Simulation summary

| crystal | space group | system | functional | remark | result | measured |
|---|---|---|---|---|---|---|
| PbSiO4 | I41/amd, #141 | - | HSE06 | - | theoretical energy band gap 1.93 eV | - |
| GaAlNP | R3m | (11-20) surface, 8.7 Å film | r²SCAN | - | theoretical energy band gap 0.40 eV | - |
| NaMn2Cl6 | C2, #5 | - | r²SCAN | - | E_form -1.54 eV/atom | - |
| WMoS3Se | Cm | sheet, 1 layer | PET-OMAD-S+D3(BJ) (machine-learned potential) | - | cleavage energy Ecl 0.89 J m⁻² | - |
| B2 YZn | - | - | LDA | doubtful: the average over energy may be far from the value at the Fermi level itself, and can even change the other way | D(E) averaged from about 0.4 eV below to about 0.4 eV above EF 0.918 states/eV per atom | - |
| RuOs2Ir | P-6m2, #187 | - | r²SCAN | - | atomic volume 13.9 Å^3/atom | - |
| Cs4HfZrBr12 | R-3m | - | PBEsol | doubtful | direction-averaged hole mass mh (harmonic mean) 1.225 m_e | - |
| SrGeF6 | R-3, #148 | - | r²SCAN | - | E_form -3.33 eV/atom | - |
| Tl2CdSnTe4 | I-42m, #121 | - | r²SCAN | - | density 7.02 g/cc; E_hull (compound itself excluded from the hull) -8 meV atom⁻¹; cohesive energy 2.59 eV/atom | - |
| Ca2OCl2 | Cmmm, #65 | - | LDA | - | E_form -2.75 eV/atom | - |
| LuInS3 | R-3, #148 | - | HSE06 | - | E_form -1.42 eV/atom | - |
| TiNbB | P3m1, #156 | - | PET-MAD-S 1.6 (machine-learned potential) | without LO-TO splitting | highest phonon wavenumber at q = 0 (without LO–TO splitting) 583 cm-1 | - |
| rock-salt LaSe | Fm-3m, #225 | - | PBEsol | without LO-TO splitting | highest phonon wavenumber at q = 0 (without LO–TO splitting) 188 cm-1 | - |
| GeIn2S2Te2 | - | sheet | PBE | - | D(E) averaged from about 0.2 eV below to about 0.2 eV above EF 0.252 states/eV per atom | - |
| D022 VAl3 | I4/mmm, #139 | - | r²SCAN | - | E_form -0.34 eV/atom | formation enthalpy = -111 kJ/mol (at 298 K, by calorimetry) |
| Ti4C3N | Pm-3m | - | PBEsol | - | polycrystalline longitudinal elastic wave velocity vl 10.38 km s⁻¹; polycrystalline transverse sound velocity 6.354 km s⁻¹; elastic Debye temperature θD 978.5 K | - |
| BeB2C2 | Pmc21 | - | r²SCAN | - | density 2.29 g/cc; cohesive energy 6.42 eV/atom | - |
| BaThI6 | P-31c, #163 | - | r2SCAN+rVV10 | - | density 4.83 g/cc; E_hull (compound itself excluded from the hull) 67 meV atom⁻¹; cohesive energy 3.76 eV/atom | - |
| SnICl | Pnma | - | rev-vdW-DF2 | - | atomic volume 31.3 Å^3/atom | - |
| ordered Hf0.5Zr0.5N | P-6m2, #187 | - | r²SCAN | without LO-TO splitting | highest phonon wavenumber at q = 0 (without LO–TO splitting) 637 cm-1 | - |
| ordered Hg0.5Zn0.5S0.5Se0.5 | P3m1, #156 | - | vdW-DF2 | - | atomic volume 27.7 Å^3/atom | - |
| LaRu2Si2 | I4/mmm, #139 | wavelength: 633, thickness: 10 | r²SCAN | - | chroma √(a*² + b*²) 10; flat-surface solar absorptance 50 %; visible light transmission (VLT) at 10 nm film thickness 28 %; width of the photon-energy range with indefinite permittivity 0.00 eV; difference in reflectivity between polarization directions at a wavelength of 633 nm 1 points | - |
| LaTaO4 | Cmc21 | - | r²SCAN | - | E_form -3.52 eV/atom | - |
| Y2UO6 | P-3m1, #164 | - | r2SCAN+D4 | - | density 7.44 g/cc; E_hull (compound itself excluded from the hull) 24 meV atom⁻¹ | - |
| CsTlAg2Se2 | P21/m, #11 | - | r2SCAN+rVV10 | - | density 7.00 g/cc; E_hull (compound itself excluded from the hull) 24 meV atom⁻¹; cohesive energy 3.04 eV/atom | - |
| ordered Zr0.25Ti0.5Hf0.25N | P4mm, #99 | - | r²SCAN | - | softest optical mode frequency at q = 0 (negative if unstable) 131.6 cm-1 | - |
| BaCdBiF | P4/nmm, #129 | - | r²SCAN | - | atomic volume 27.0 Å^3/atom | - |
| La2CI | P63/mmc, #194 | - | phonons alone in PBEsol, at 300 K | - | electron MFP at 300 K 5.3 nm | - |
| BaNbO2N | P4mm, #99 | - | a learned potential, harmonic, on a structure that the potential relaxed and DFT didn't | - | MLIP-predicted lowest ω_opt(Γ) (< 0 if imaginary) 140 cm-1; highest Γ-point phonon frequency without LO-TO splitting (machine-learning potential) 786 cm-1; lowest phonon frequency at cell-doubling wavevectors from a machine-learning potential (negative if imaginary) 82 cm-1; MLIP minimum phonon frequency ω_min (negative if imaginary, otherwise 0) 0 cm-1; upper limit of the phonon spectrum predicted by an ML potential 950 cm-1; average phonon frequency from a machine-learning interatomic potential 326 cm-1 | - |
| KNa2BN2 | I4/mmm, #139 | - | phonons at Γ and the response to a field (r2SCAN) | - | total (electronic + ionic) dielectric constant passed to AMSET 8.9; effective polar phonon frequency in energy units 35 meV | - |
| cubic ZnS | - | +2% biaxial strain in the (001) plane, other dimensions held | MACE-MPA-0 (machine-learned potential) | - | elastic strain energy 7.339 meV atom⁻¹; mean in-plane stress (negative in compression) 2.783 GPa | - |
| Hf5Be2P | I4/mcm | - | r²SCAN | - | E_form -0.39 eV/atom | - |